{"compound": "Pd9Au2Sn", "space_group": "P4/mmm", "method": "hybrid DFT (HSE06)", "calculated bandgap [eV]": 0.00}
{"compound": "ScSAt", "space_group": "Pmmn, no. 59", "method": "hybrid DFT (HSE06)", "calculated bandgap [eV]": 2.13}
{"compound": "orthorhombic Mo5TeO16", "method": "hybrid DFT (HSE06)", "calculated bandgap [eV]": 0.61}
{"compound": "BaGa2SiS6", "space_group": "P1", "method": "an optimally tuned hybrid with spin-orbit coupling", "calculated bandgap [eV]": 4.44, "observed": "BaGa2SiS6 (alloy, R3): band gap 3.75 eV"}
{"compound": "cesium zinc arsenide (CsZnAs)", "space_group": "P-6m2, no. 187", "method": "PBEsol+D3(BJ)", "calculated bandgap [eV]": 0.52}
{"compound": "tin oxide (SnO)", "space_group": "Pmn2_1, no. 31", "method": "rev-vdW-DF2", "calculated bandgap [eV]": 1.44, "observed": "SnO (P4/nmm): band gap 0.7 eV"}
{"compound": "FrPb2Cl5", "space_group": "I4/mcm", "method": "hybrid DFT (HSE06)", "calculated bandgap [eV]": 4.82}
{"compound": "Zn12Si5GeO24", "space_group": "P1, no. 1", "method": "hybrid DFT (HSE06)", "calculated bandgap [eV]": 4.68}
{"compound": "Mn4Co3Ni intermetallic", "space_group": "I4/mmm, no. 139", "system": "(100) surface, 8.0 Å film", "method": "r²SCAN+rVV10", "calculated bandgap [eV]": 0.00}
{"compound": "Ba2BiTaO6", "space_group": "C2/m", "method": "DFT-LDA", "calculated bandgap [eV]": 2.38, "observed": "Ba2BiTaO6 (R-3): band gap 3.2 eV (film, 40 nm, optical absorption)"}
{"compound": "hexagonal diamond Si", "space_group": "P6_3/mmc, no. 194", "method": "WC", "calculated bandgap [eV]": 0.31, "observed": "band gap 1.2 eV (4-layer polytype, optical transmission)"}
{"compound": "Sn2Ge2STe3", "space_group": "R3m, no. 160", "system": "+3% biaxial strain in the (0001) plane, other dimensions held", "method": "hybrid DFT (HSE06)", "calculated bandgap [eV]": 0.86}
{"compound": "Ca2.5Sr1.5IrO6", "space_group": "R-3c, no. 167", "system": "randomly mixed alloy", "method": "hybrid DFT (HSE06)", "calculated bandgap [eV]": 1.34}
{"compound": "Ta2VFe intermetallic", "space_group": "Fm-3m, no. 225", "system": "(110) surface, 8.7 Å film", "method": "HISS", "calculated bandgap [eV]": 0.00}
{"compound": "mercury chromium tantalum selenide (Hg2CrTa2Se6)", "space_group": "C2/m, no. 12", "method": "hybrid DFT (HSE06)", "calculated bandgap [eV]": 0.00}
{"compound": "hafnium zirconium platinum antimonide (Hf2ZrPt4Sb4)", "space_group": "I-42m, no. 121", "method": "hybrid DFT (HSE06)", "calculated bandgap [eV]": 1.47}
{"compound": "rubidium gallium vanadium fluoride (RbGaVF6)", "space_group": "P312, no. 149", "method": "hybrid DFT (HSE06)", "calculated bandgap [eV]": 3.15}
{"compound": "Ba4CuZn intermetallic", "space_group": "P4/mmm, no. 123", "system": "on the lattice of Ba4AgZn", "method": "HSE03+SOC", "calculated bandgap [eV]": 0.00}
{"compound": "sodium niobium tungsten oxide (NaNbWO6)", "space_group": "P-42_1m, no. 113", "system": "+1% biaxial strain in the (001) plane", "method": "GW (G₀W₀@HSE06)", "calculated bandgap [eV]": 4.34}
{"compound": "Sc3Al3PNO6", "space_group": "Cm", "method": "evGW0@r²SCAN", "calculated bandgap [eV]": 3.74}
{"compound": "Rb2In2(Te4O10)(TeO3)2", "space_group": "P-1, no. 2", "system": "on the r2SCAN structure", "method": "B3LYP", "calculated bandgap [eV]": 4.71}
{"compound": "AgBi2AsS2", "space_group": "I-4m2", "system": "at 1 GPa", "method": "DFT-LDA", "calculated bandgap [eV]": 0.00}
{"compound": "CsScS2", "space_group": "C2/c", "method": "DD-r²SCANH+SOC", "calculated bandgap [eV]": 4.78}
{"compound": "Ag2FeI4", "space_group": "I-42m", "method": "r²SCAN+U+rVV10", "calculated bandgap [eV]": 2.12}
{"compound": "molybdenum ruthenium germanide (MoRu3Ge4)", "space_group": "R3, no. 146", "method": "DFT (r2SCAN)", "calculated bandgap [eV]": 0.00}
{"compound": "Sn3SeTe2", "space_group": "Immm, no. 71", "method": "hybrid DFT (HSE06)", "calculated bandgap [eV]": 0.00}
{"compound": "AgCu2AsS4", "space_group": "I-42m", "method": "PBEsol+U", "calculated bandgap [eV]": 0.58}
{"compound": "Cr", "space_group": "Pm-3n", "method": "DFT (r2SCAN)", "calculated bandgap [eV]": 0.00, "observed": "Cr (phase not stated): band gap 0 eV (metallic, no gap)"}
{"compound": "C15H10BF2NO", "space_group": "P-1, no. 2", "method": "hybrid DFT (HSE06)", "calculated bandgap [eV]": 2.79}
{"compound": "Sc6Ag5Zn", "space_group": "Immm", "method": "DFT (r2SCAN)", "calculated bandgap [eV]": 0.00}
{"compound": "InGa2SbN4", "space_group": "R3m, no. 160", "method": "AM05", "calculated bandgap [eV]": 0.00}
{"compound": "PtCuAl intermetallic", "space_group": "F-43m, no. 216", "system": "(110) surface, 4.1 Å film", "method": "DFT (r2SCAN)", "calculated bandgap [eV]": 0.00}